At the r2SCAN level, ZnIn2SnAs4 in I-42m shows a compression modulus of 60 GPa.
According to r2SCAN, Sc$_{8}$As$_{3}$SeS$_{4}$ in R$\bar{3}$m has a compression modulus of 96 GPa.
According to r2SCAN, Ti3Si in Pm-3n has a compression modulus of 130 GPa.
At the PBEsol level, NaAlSe2O8 in C2/m shows a compression modulus of 40 GPa.
According to PET-MAD-S 1.6 (machine-learned potential), WTi$_{2}$Ge$_{2}$Si$_{4}$ in C2/m has a compression modulus of 136 GPa.
At the r2SCAN level, Ca5Ge3 in I4/mcm shows a compression modulus of 41 GPa.
According to r2SCAN, Cu3Sn in I4/mmm has a compression modulus of 126 GPa. Measurements on Cu3Sn (Pmmn) find a bulk modulus of 113.8 GPa (ultrasonic pulse-echo).
At the r2SCAN+rVV10 level, Sn$_{4}$SI$_{6}$ in C2/m shows a compression modulus of 20 GPa.
According to r2SCAN, V$_{7}$Zn in R$\bar{3}$m has a compression modulus of 135 GPa.
According to r2SCAN+U, infinite-layer LaNiO$_{2}$ has a compression modulus of 155 GPa.
According to r2SCAN, TaPd2 in Immm has a compression modulus of 225 GPa.
At the r2SCAN level, La$_{2}$Au$_{4}$Ga$_{3}$Si in P$\bar{4}$m2 shows a compression modulus of 104 GPa.
At the r2SCAN level, LaY$_{4}$P$_{5}$ in Immm shows a compression modulus of 86 GPa.
At the r2SCAN level, Zr$_{3}$Pb$_{2}$C$_{2}$ in P$\bar{3}$m1 shows a compression modulus of 91 GPa.
According to r2SCAN, BaSe$_{2}$S in P2$_{1}$ has a compression modulus of 35 GPa.
According to r2SCAN, PrNi$_{2}$Si$_{2}$ in I4/mmm has a compression modulus of 133 GPa.
According to r2SCAN, SrAg2ScF8 in P-1 has a compression modulus of 49 GPa.
At the r2SCAN level, Zr$_{3}$VFe$_{4}$ in P4/mmm shows a compression modulus of 108 GPa.
According to r2SCAN+rVV10, LaInSb$_{2}$ in P4/mmm has a compression modulus of 59 GPa.
According to r2SCAN, Ho$_{4}$PdGa$_{12}$ in Im$\bar{3}$m has a compression modulus of 89 GPa.
According to r2SCAN, NbNi4Ru in F-43m has a compression modulus of 244 GPa.
At the PBEsol level, Ge3Sn3Se2Te4 in C2/m shows a compression modulus of 51 GPa.
According to r2SCAN, CaRhAl in Pnma has a compression modulus of 83 GPa.
According to r2SCAN+rVV10, Ge3Sb2O9 in P63/m has a compression modulus of 44 GPa.